Within r2SCAN meta-GGA, ordered In0.25Ga0.75As0.25P0.75 [Amm2, No. 38] is found to have a cell volume per atom of 22.2 A^3/atom.

Within r2SCAN meta-GGA, SrMnSn [P4/nmm, No. 129] (at 0.5 GPa) is found to have a cell volume per atom of 27.8 A^3/atom. In the lab, SrMnSn (P4/nmm) at ambient pressure shows a volume of 28.01 Å³/atom (diffraction).

Sc2C [R-3m, No. 166] was studied in DFT-LDA, where its cell volume per atom equals 16.8 A^3/atom.

AgAl7 [P2/m, No. 10] was studied in r2SCAN meta-GGA, where its cell volume per atom equals 16.1 A^3/atom.

Within r2SCAN+rVV10, K4ZrTe4 [P42/nmc, No. 137] is found to have a cell volume per atom of 41.4 A^3/atom.

Within r2SCAN meta-GGA, Sr2MgPd4Sb3 [P-4m2, No. 115] is found to have a cell volume per atom of 22.8 A^3/atom.

LaMg2Ga6 [P6/mmm, No. 191] was studied in r2SCAN meta-GGA, where its cell volume per atom equals 21.4 A^3/atom.

Mg2HfZr2 [I4/mmm, No. 139] was studied in r2SCAN meta-GGA, where its cell volume per atom equals 22.7 A^3/atom.